Computed values

Formula, Symmetry, Case, Theory, Remark, Result, measured
FeIrNd2O6, "P4/mmm, no. 123", -, DFT (PBEsol), -, density 8.996 g/cm³; mean nearest-neighbor separation 2.075 Å; a-axis length 3.881 Å; cell length c 7.751 Å; average distance from the Ir site to its 6 nearest neighbors 1.952 Å, -
Sr2Ni3CuGe4, P-4m2, -, r2SCAN meta-GGA, -, unscreened intraband plasma energy 4.73 eV; lowest unscreened intraband plasma energy over electric-field directions 3.62 eV; energy of the lowest plasmon mode 14.65 eV; localized surface plasmon resonance quality factor −ε1/ε2 at 633 nm 0.75; total solar absorptance of an opaque surface 37 %; visible light transmittance of a 10 nm film 45 %, -
AuF6Rb, "R-3, no. 148", -, HSE06 hybrid DFT, -, a-axis length 7.799 Å; cell length c 7.750 Å; density 4.837 g/cm³; shortest Rb nearest-neighbour distance 3.039 Å; longest Rb–X distance (X = first-shell neighbor) 3.140 Å, a = 7.638 Å (powder X-ray diffraction)
Al2B5GaN8, "P3m1, no. 156", -, rVV10, -, E_form -0.4 eV/atom, -
La2MgPdO6, P21/c, -, r2SCAN meta-GGA, -, electron effective mass me* along the b direction 1.8 m_e; out-of-plane (⊥ ab) electron effective mass m* 1.9 m_e; conduction-band effective mass along a 2.2 m_e, -
LiO3W, "Cc, no. 9", -, r²SCAN+U, the magnetic order is undecided, largest local moment 0.48 μ_B; Js 0.23 T; magnitude of the spin polarisation P at the Fermi energy 100 %; magnetic energy difference ΔE = E_other − EFM (lowest-energy other order) 1 meV per magnetic atom, -
Mg6Ag5Sn, Immm, -, r2SCAN meta-GGA, -, hyperbolic bandwidth 0.00 eV; mean imaginary dielectric constant ε₂ due to interband transitions at wavelengths of 800 to 2500 nm 53, -
PdPtFe6, P-6m2, -, HSE06 hybrid DFT, doubtful: it includes the strain energy of another functional's geometry, E_form -0.2 eV/atom, -
"crystalline Hf3WC4 deposited on amorphous HfO2, with 2 O/nm² at the interface", -, -, r2SCAN meta-GGA, a learned potential made the glass, "Φm,vac (separated metal slab) 5.304 eV; work of separation W_sep without relaxation 3.780 J/m^2", -
As2Rb2Sn, "Ibam, no. 72", T/K = 300, r²SCAN+rVV10, -, lattice thermal conductivity κL of an individual 100 nm crystallite along the a axis 0.56 W m⁻¹ K⁻¹; b-axis κph within one 100 nm crystallite 0.49 W m⁻¹ K⁻¹; grain-interior phonon thermal conductivity parallel to c at 100 nm grain size 1.2 W m⁻¹ K⁻¹, -
F6MoSr, "R-3, no. 148", -, r²SCAN+U, -, in-plane electron effective mass m*ab 48 m_e; electron effective mass along [001] 20 m_e, -
Br2Rb5S4Sb, "Amm2, no. 38", -, r²SCAN+rVV10, -, unsigned quadrupole coupling constant (QCC) of Br 34.3 MHz; max. NQR freq. (Br) 17.2 MHz, -
B3H12Li2Rb, "P6222, no. 180", -, r2SCAN meta-GGA, -, unsigned quadrupole coupling constant (QCC) of Li 0.097 MHz; max. NQR freq. (Li) 0.054 MHz, -
orthorhombic ZnSiN2 (010) on top of orthorhombic Ba2ZnSb2 (010), -, -, r²SCAN+rVV10, -, work per unit area to separate the interface into two free surfaces 1.11 J/m^2; minimum atom–atom distance between film and substrate 2.73 Å; interface dipole 1.84 eV, -
AgAl3Ge2Mg3, "P-62m, no. 189", -, r2SCAN meta-GGA, -, real part of the dielectric function at 633 nm 3.1; imaginary part of the relative permittivity at 633 nm 39, -
As3S6Sc, "R3m, no. 160", -, r²SCAN+D3(BJ), -, E_form -0.7 eV/atom, -
VO (vanadium monoxide), "F-43m, no. 216", -, N12, not the ground state, total magnetic moment per atom 0.9 μB/atom, -
PtS4V, "P1, no. 1", -, r²SCAN+rVV10, -, C24 -0.9 GPa; C25 -0.5 GPa; C26 2.7 GPa; C34 0.9 GPa; C35 0.0 GPa; C36 -2.5 GPa, -
Na2O4PTl, "I-42m, no. 121", -, r2SCAN meta-GGA, doubtful, directionally averaged hole effective mass (harmonic mean) 0.877 m_e, -
Ag6O8SSn, "I41/amd, no. 141", -, GAM, -, E_form -0.7 eV/atom, -
Ga2Li2MgPd2Zn, "P-4m2, no. 115", -, r2SCAN meta-GGA, -, gallium 4p occupation number per atom 2.9; centre of gravity of the occupied Ga 4p states with respect to the Fermi energy -2.79 eV, -
GdTixFe1−xO3 (x = 0.75), "Pnma, no. 62", chemically disordered alloy, r²SCAN+U, -, mixing energy -30.1 meV atom⁻¹; interaction parameter of mixing Ω_mix -0.803 eV per shared site; net spin magnetic moment per atom 1.10 μB/atom; density 7.15 g/cm³; departure of the cell volume from Vegard's law (positive if larger) 0.5 %, -
Cu2ZnGeSe2S2, Pmn21, -, r2SCAN meta-GGA, -, E_above_hull 7 meV atom⁻¹; cohesive energy Ec 3.51 eV/atom; density 5.03 g/cm³, -
Li3MnAl2O6, P-1, -, r²SCAN+U, -, Js 0.40 T, -
Bi2GeSe4, "R-3m, no. 166", -, DFT (PBEsol), -, calculated E_gap 0.0 eV, -
AsPtSb, "P21/c, no. 14", -, r2SCAN meta-GGA, -, platinum 5d occupation number per atom 8.8; centre of gravity of the occupied Pt 5d states with respect to the Fermi energy -4.39 eV; antimony 5s occupation number per atom 1.7; centre of gravity of the occupied Sb 5s states with respect to the Fermi energy -9.80 eV; antimony 5p occupation number per atom 3.2; centre of gravity of the occupied Sb 5p states with respect to the Fermi energy -3.85 eV, -
HfZn5, "P-62m, no. 189", -, r2SCAN meta-GGA, -, ε2 at 0.5 eV excluding the intraband (Drude) term 55; ε2 at 0.75 eV excluding the intraband (Drude) term 39; ε2 at 1 eV excluding the intraband (Drude) term 32; ε2 at 1.25 eV excluding the intraband (Drude) term 28; ε2 at 1.5 eV excluding the intraband (Drude) term 23; ε2 at 2 eV excluding the intraband (Drude) term 24, -
Ca2MgTeO6, P21/c, at 600 K, r2SCAN meta-GGA, -, lattice thermal conductivity κL in the a direction 3.1 W m⁻¹ K⁻¹; phonon thermal conductivity along b 3.1 W m⁻¹ K⁻¹; c-axis phonon thermal conductivity kph 3.3 W m⁻¹ K⁻¹, -
C8H15ClFNO4, P-1, -, r²SCAN+rVV10, -, unsigned quadrupole coupling constant (QCC) of Cl 4.67 MHz; max. NQR freq. (Cl) 2.55 MHz; electric field gradient (EFG) Vzz at fluorine nuclei 29.1 ×10²¹ V/m²; asymmetry parameter η of the F EFG tensor 0.02, -
Rb2AgCl7, C2/m, -, DD-RSH-CAM, doubtful, calculated width of the largest electronic gap close to EF 2.880 eV, -
NpO2, Fm-3m, -, r²SCAN shifted to the HSE06 gap, -, photon energy hν at the 10 per micron onset of direct absorption 3.04 eV; absorption coefficient at 589 nm from direct transitions 0.00 per μm; maximum theoretical PV efficiency for a 0.5-micrometer-thick absorber (direct absorption only) 4.0 %, -
S2Sb, "C2/m, no. 12", under biaxial strain of -1% in the (001) plane, rVV10, -, average volume per atom 24 Å³ per atom, -